compound & space group & system & experiment & theory & remark & result \\
\hline
HfZr$_2$SSe$_5$ & P3m1 & Cl on the Se site (site 3 of 5), 1 in every 20 substituted & - & r²SCAN+D3(BJ) & doubtful & theoretical widest gap near the Fermi level 0.413 eV \\
Mg$_2$PN$_3$ & Cmc2$_1$ & In on the P site, 1 in every 8 substituted & undoped Mg2PN3 (Cmc21): band gap = 5.0 eV (powder, diffuse reflectance) & HSE06 & - & theoretical widest gap near the Fermi level 3.031 eV; theoretical gap between filled and empty levels 0.927 eV; net spin moment of the cell 2 μB; largest spin moment on one atom 0.487 μB \\
niobium(V) iodide (NbI$_5$) & P2$_1$/c & - & NbI5 (phase not stated): band gap = 1.0 eV & HSE06+D3(BJ) & - & theoretical widest gap near the Fermi level 1.384 eV; theoretical gap between filled and empty levels 1.384 eV \\
Hg$_2$ZnO$_3$ & Cmc2$_1$ & - & - & r²SCAN0 & - & theoretical widest gap near the Fermi level 0.878 eV; theoretical gap between filled and empty levels 0.878 eV \\
Ag$_2$SiS$_3$ & Cc & Pt on the Ag site (site 1 of 2), 1 in every 12 substituted & - & r2SCAN & doubtful & theoretical widest gap near the Fermi level 0.580 eV \\
Sc$_2$GaAl$_2$N$_5$ & Imm2 & neutral native N interstitial, 50-atom host supercell & - & HSE06 & doubtful & theoretical widest gap near the Fermi level 1.918 eV \\
LiInSi$_2$O$_6$ & C2/c & Sn on the In site, 1 in every 4 substituted & - & r²SCAN+rVV10 & - & theoretical widest gap near the Fermi level 3.177 eV; theoretical gap between filled and empty levels 0.256 eV \\
CuGa$_3$As$_2$Se$_2$ & P-4m2 & Co on the Cu site, 1 in every 4 substituted & - & r2SCAN & doubtful: the moment doesn't fit the electron count, so bands are partly filled on this k-mesh & theoretical widest gap near the Fermi level 0.350 eV; theoretical gap between filled and empty levels 0.000 eV \\
delafossite ScCuO$_2$ & R-3m & Hf on the Cu site, 1 in every 7 substituted & undoped ScCuO2 (3-layer polytype, R-3m): optical gap = 3.88 eV (powder, UV-vis absorption spectra) & PBEsol & - & theoretical widest gap near the Fermi level 0.950 eV; theoretical gap between filled and empty levels 0.000 eV \\
Mg$_2$CdZn$_5$O$_8$ & P3m1 & neutral Zn on the Mg site (site 1 of 2), 48-atom host supercell & - & GW (G0W0 from PBE) & - & theoretical widest gap near the Fermi level 1.367 eV; theoretical gap between filled and empty levels 1.367 eV \\
Ba3MoO6 & C2/m & Sr substituting for Ba (6-fold site), 1 in 12 & - & HSE06 & - & theoretical widest gap near the Fermi level 3.356 eV; theoretical gap between filled and empty levels 3.356 eV \\
BaSe$_2$S & P-42$_1$m & K on the Ba site, 1 in every 8 substituted & - & r2SCAN & - & theoretical widest gap near the Fermi level 1.362 eV; theoretical gap between filled and empty levels 0.000 eV \\
HfTiFe$_2$Ir$_2$Ga$_2$ & P-4m2 & - & - & HSE06 & - & theoretical widest gap near the Fermi level 1.224 eV; theoretical gap between filled and empty levels 1.224 eV \\
InGa$_3$Al$_4$Se$_8$ & P3m1 & neutral vacancy on the Ga sublattice (site 3 of 3), 48-atom host supercell & - & r²SCAN+D4 & - & theoretical widest gap near the Fermi level 0.621 eV; theoretical gap between filled and empty levels 0.000 eV \\
Ba$_6$HfO$_8$ & Fm-3m & neutral native Ba interstitial, 30-atom host supercell & - & r2SCAN & doubtful: the moment doesn't fit the electron count, so bands are partly filled on this k-mesh & theoretical widest gap near the Fermi level 1.892 eV; theoretical gap between filled and empty levels 0.000 eV \\
Cd$_6$SSe$_5$ & P31m & neutral S on the Se site (site 1 of 2), 36-atom host supercell & - & r2SCAN & - & theoretical widest gap near the Fermi level 1.183 eV; theoretical gap between filled and empty levels 1.183 eV \\
Ga$_4$AlP$_3$Sb$_2$ & Cm & Pb on the Ga site (site 2 of 4), 1 in every 12 substituted & - & MS0 & - & theoretical widest gap near the Fermi level 0.337 eV; theoretical gap between filled and empty levels 0.000 eV \\
MnC2N2S2 & P-1 & neutral S vacancy, 28-atom cell & undoped MnC2N2S2 (C2/m): band gap = 4.2 eV (powder, diffuse reflectance) & HSE06 & - & theoretical widest gap near the Fermi level 3.616 eV; theoretical gap between filled and empty levels 3.616 eV; net spin moment of the cell 0.000 μB; largest spin moment on one atom 4.054 μB \\
Rb$_6$Zr$_3$S$_2$F$_{16}$ & P1 & intermediate pair & - & r²SCANh & - & theoretical widest gap near the Fermi level 3.780 eV; theoretical gap between filled and empty levels 3.780 eV \\
KTe$_3$O$_6$F & R-3 & neutral vacancy on the K sublattice, 44-atom host supercell & - & HSE06 & doubtful: the run may have ended in a false, metastable or unconverged electronic or spin state & theoretical widest gap near the Fermi level 4.355 eV; theoretical gap between filled and empty levels 0.000 eV; net spin moment of the cell 0.000 μB; largest spin moment on one atom 0.000 μB \\
MgAuF$_5$ & P-1 & Fe on the Mg site, 1 in every 4 substituted & - & DD-r²SCANH & - & theoretical widest gap near the Fermi level 5.045 eV; theoretical gap between filled and empty levels 5.045 eV; net spin moment of the cell 4 μB; largest spin moment on one atom 4.388 μB \\
InGa6P7 & R3m & neutral Ga vacancy (site 6 of 6), 42-atom cell & - & HSE06 & doubtful: the moment doesn't fit the electron count, so bands are partly filled on this k-mesh & theoretical widest gap near the Fermi level 1.169 eV; theoretical gap between filled and empty levels 0.000 eV; net spin moment of the cell 2 μB; largest spin moment on one atom 0.329 μB \\
keutschite (AgCu$_2$AsS$_4$) & - & neutral S on the As site, 40-atom host supercell & - & HISS & doubtful & theoretical widest gap near the Fermi level 0.891 eV \\